Calculated properties

[r²SCAN] LiHfGe [I4/mmm]: incompressibility = 83 GPa
[r²SCAN] Mg2ZnO3 [Immm]: incompressibility = 175 GPa
[r²SCAN] InTaO4 [Cmcm]: incompressibility = 76 GPa; vs experiment: InTaO4 (P2/c): bulk modulus = 179 GPa (powder, X-ray diffraction under pressure)
[r²SCAN] Ca3TeO4Br2 [Amm2]: incompressibility = 42 GPa